With r2SCAN+rVV10, we obtain for monoclinic Rb<sub>2</sub>SiS<sub>4</sub> (#12) a 4p-projected electron count per Rb site in the occupied bands of 6.0, a Rb 4p-band center vs. VBM (occupied states) of -9.97 eV, a 3p-projected electron count per Si site in the occupied bands of 2.2, a 3p-projected electron count per S site in the occupied bands of 4.7 and a S 3p-band center vs. VBM (occupied states) of -2.09 eV.
In experiments on HfSe2 (P-3m1), the density is 7.46 g/cm³ and a = 3.76 Å (1T, single crystal, 20 K, electron diffraction in EELS spectrometer). Calculations on 1T-HfSe<sub>2</sub> (#164) with r2SCAN+D3(BJ) yield a density ρ of 7.424 g/cm³, an average distance from each atom to its closest neighbor of 2.662 angstrom, a lattice parameter along the a axis of 3.744 angstrom, a lattice parameter c of 6.199 angstrom and an average nearest-neighbor distance around Se (CN = 3) of 2.662 angstrom.
With r2SCAN+U, we obtain for AlVF6 (R-3) a bulk elastic modulus of 37 GPa.
In experiments on AlSb (F-43m), the surface ionisation energy is 5.2 eV. With DFT-HSE06, we obtain for the (100) surface plane of tetragonal AlSb (#136) (film thickness 11.2 Å) a surface ionisation energy of 5.37 eV.
With DFT-r2SCAN, we obtain for monoclinic LiYO2 (P21/c) an electron effective mass along a direction 8° from [10−1] of 0.41 mₑ, an electron effective mass along b of 0.56 mₑ and an electron effective mass along a direction 9° from [101] of 0.58 mₑ.
With DFT-r2SCAN, we obtain for hexagonal PtCuZn<sub>3</sub>Sn<sub>2</sub> (#194) a 5s-projected electron count per Sn site in the occupied bands of 1.6, a normalized first moment of the occupied Sn 5s projected density of states about E<sub>F</sub> of -7.85 eV, a 5p-projected electron count per Sn site in the occupied bands of 3.0 and a normalized first moment of the occupied Sn 5p projected density of states about E<sub>F</sub> of -3.81 eV.
With DFT-r2SCAN, we obtain for orthorhombic La<sub>2</sub>SnO<sub>2</sub>S<sub>3</sub> (#62) an average ħω_LO of 39 meV.
With r2SCAN+rVV10, we obtain for monoclinic La<sub>6</sub>SbSe<sub>2</sub>S<sub>3</sub> (#12) a bare Drude plasma energy of 3.02 eV, a minimum unscreened plasma energy over polarizations of 2.55 eV, an energy of the lowest-lying plasmon of 11.41 eV, a solar absorptance α<sub>s</sub> (opaque) of 52 %, a daylight transmittance of a 10 nm film of 68 % and a hyperbolic window width of 0.00 eV.
Calculations on trigonal CuZnSb<sub>2</sub> (#164) with DFT-r2SCAN yield a mean Bader basin volume V<sub>Bader</sub> of Cu of 14.0 Å^3, a mean Bader basin volume V<sub>Bader</sub> of Zn of 14.8 Å^3 and a mean Bader basin volume V<sub>Bader</sub> of Sb of 27.1 Å^3.
With r2SCAN+SOC, we obtain for orthorhombic Ba<sub>4</sub>Fe<sub>2</sub>PtO<sub>10</sub> (#64) a magnetic polarization J (spin only) of 0.37 T.
Calculations on chalcopyrite AgGaSe<sub>2</sub> with DFT-r2SCAN yield a Ga–Se nearest-neighbor distance of 2.42 angstrom and an Ag–Se nearest-neighbor distance of 2.65 angstrom.
With DFT-r2SCAN, we obtain for tetragonal K<sub>2</sub>TeBrCl<sub>5</sub> (#107) a lattice parameter along the a axis of 7.234 angstrom, a lattice parameter c of 10.40 angstrom, a density ρ of 2.824 g/cm³, an average distance from each atom to its closest neighbor of 2.800 angstrom, a shortest Br nearest-neighbour distance of 2.692 angstrom and a largest Br–ligand distance in the first coordination shell of 2.692 angstrom.
Calculations on the (101) surface plane of tetragonal Zr<sub>4</sub>CoAg (#124) (film thickness 8.3 Å) with r2SCAN+rVV10 yield a calculated band gap of 0.00 eV.
Calculations on orthorhombic BaB<sub>4</sub>S<sub>7</sub> (#31) with DFT-r2SCAN yield a hole mass parallel to the c-axis of 0.67 mₑ, an effective hole mass parallel to a of 2.8 mₑ and a b-axis hole mass m<sub>h</sub>,b of 5.2 mₑ.
With r2SCAN+rVV10, we obtain for tetragonal CsRbIn<sub>2</sub>Cl<sub>8</sub> (#82) an electron mass m* in the basal (ab) plane of 0.64 mₑ and an effective electron mass in the c direction of 0.70 mₑ.
Calculations on BiIn2IrO8 (Cmmm) (at 300 K) with DFT-r2SCAN yield a κ<sub>lat</sub> (a axis) of 16 W/(m K), a lattice thermal conductivity along the b axis of 10 W/(m K) and a LTC along the c-axis of 20 W/(m K).